- Zr3AlC2 MAX phase (P63/mmc): PBEsol enthalpy of formation -0.80 eV atom⁻¹
- Sr₂SiO₄ (Fddd), electron carriers: r2SCAN with spin–orbit coupling thermoelectric power at 600 K and a carrier density of 1e+18 cm⁻³ -478 μV/K, thermoelectric power at 600 K and a carrier density of 1e+19 cm⁻³ -283 μV/K, thermoelectric power at 600 K and a carrier density of 1e+20 cm⁻³ -113 μV/K
- La2ZnSn (Pmm2): r2SCAN (remark: doubtful: two programs disagree under PBEsol) ρ 6.634 g/cm^3, average nearest-neighbor distance 3.356 Å, a 4.160 Å, lattice parameter b 5.270 Å, average distance from the Sn site to its 12 nearest neighbors 3.481 Å
- rubidium silver titanium selenide RbAg₃TiSe₄ (P4̄3m): r2SCAN+rVV10 energy above the ground-state hull 56 meV per atom, energy of cohesion 3.63 eV atom⁻¹, ρ 4.85 g/cm^3
- Ni2Pd2Pt (Immm): r2SCAN Ni spin moment magnitude (with SOC) 0.99 μ_B, Pd spin moment magnitude (with SOC) 0.30 μ_B, Pt spin moment magnitude (with SOC) 0.43 μ_B, net spin magnetic moment including spin–orbit interaction 2.82 μB per formula unit
- C18H16FNO (P21): r2SCAN+rVV10 mean net atomic charge of C from Bader analysis 0.06 e, mean net atomic charge of H from Bader analysis 0.05 e, mean net atomic charge of O from Bader analysis -0.74 e, mean net atomic charge of N from Bader analysis -0.55 e, mean net atomic charge of F from Bader analysis -0.70 e
- barium tin sulfide BaSn₂S₃ (P2₁/m): r2SCAN+rVV10 ρ 4.84 g/cm^3, formation energy with respect to competing phases -10 meV per atom, energy of cohesion 4.27 eV atom⁻¹ [lab value: BaSn2S3 (β, orthorhombic): density 5.055 g/cm³ (powder, calculated from X-ray cell)]
- VB₂O₅ (C2): r2SCAN+U rigidity modulus 44.9 GPa, E-modulus 114 GPa
- bismuth manganese selenide BiMnSe₃ (P2₁/m): r2SCAN+rVV10 average Bader volume of Bi 24.1 Å^3, average Bader volume of Mn 11.5 Å^3, average Bader volume of Se 30.2 Å^3
- lanthanum scandium oxide LaSc₃O₆ (R3̄), in the YSc₃O₆ lattice: PBEsol0+SOC computed E_g 6.48 eV
- Cs2NH5 (Cm): PBEsol low-frequency dielectric constant 6.8
- Sm2O2Se (P-3m1): r2SCAN shifted to the HSE06 gap n_o(589 nm) 2.32, index of refraction for c-polarized light (589 nm) 2.36
- Mg5Sn2 (Ibam): r2SCAN ρ 3.69 g/cm^3, formation energy with respect to competing phases 85 meV per atom, energy of cohesion 2.29 eV atom⁻¹, DOS(E_F) 0.36 per eV per atom
- iridium molybdenum oxide Ir₂Mo₃O₁₂ (R3̄c): r2SCAN ρ 4.85 g/cm^3, formation energy with respect to competing phases 51 meV per atom, energy of cohesion 5.50 eV atom⁻¹
- ordered CrIn₀.₅Ga₀.₅O₃ (Pm), in the Mo₂InGaO₆ lattice: PBEsol+SOC computed E_g 0.00 eV
- In (I4₁/acd): r2SCAN bare conduction-electron plasma energy E_p 7.68 eV, lowest unscreened intraband plasma energy over electric-field directions 7.56 eV, lowest plasmon energy 11.02 eV, plasmonic quality factor −ε_1/ε_2 at 633 nm 2.2, total solar absorptance of an opaque surface 11 %, fraction of daylight transmitted by a 10-nm-thick film 17 % [lab value: In (I4/mmm): plasma energy 10.9 eV (unrestricted Drude plus two-Lorentz fit)]
- BaPdPtAu₃ intermetallic (P6̄m2): r2SCAN EFG tensor eigenvalue V_zz for Ba 11.6 ×10²¹ V/m², EFG asymmetry parameter η at the Ba site 0.00, modulus of the barium nuclear quadrupole coupling e²Qq/h 66.4 MHz, highest zero-field quadrupole resonance frequency of the Ba nuclei 33.2 MHz, EFG tensor eigenvalue V_zz for Pd -6.81 ×10²¹ V/m², EFG asymmetry parameter η at the Pd site 0.00
- Ag₃PdBr₆Cl₂ (C2/m): r2SCAN+rVV10 DOS at E_F 0.56 per eV per atom
- radium germanide Ra₂Ge (Fm3̄m): r2SCAN total magnetic moment per atom 0.00 μB/atom
- Sc₂CuAl₉ intermetallic (P4/mmm): r2SCAN enthalpy of formation -0.30 eV atom⁻¹
- CaMg2As2 (P-3m1), Li on Ca's site, in the growth that favours it most: r2SCAN with HSE06 band edges formation energy (E_F = E_g/2) 0.20 eV
- yttrium titanium nickel germanide Y₂TiNi₃Ge₄ (P4̄m2): r2SCAN distance between the nearest nickel and germanium atoms 2.36 Å, distance between the nearest titanium and germanium atoms 2.53 Å, distance between the nearest yttrium and nickel atoms 3.08 Å
- chromium antimonide CrSb₂ (C2/c): r2SCAN single-crystal elastic constant C46 -5.3 GPa
- ScPd₉Ga₂ intermetallic (P4/mmm): r2SCAN single-crystal elastic constant C11 205 GPa, single-crystal elastic constant C12 147 GPa, single-crystal elastic constant C13 155 GPa, single-crystal elastic constant C33 201 GPa, single-crystal elastic constant C44 81.3 GPa, single-crystal elastic constant C66 72.6 GPa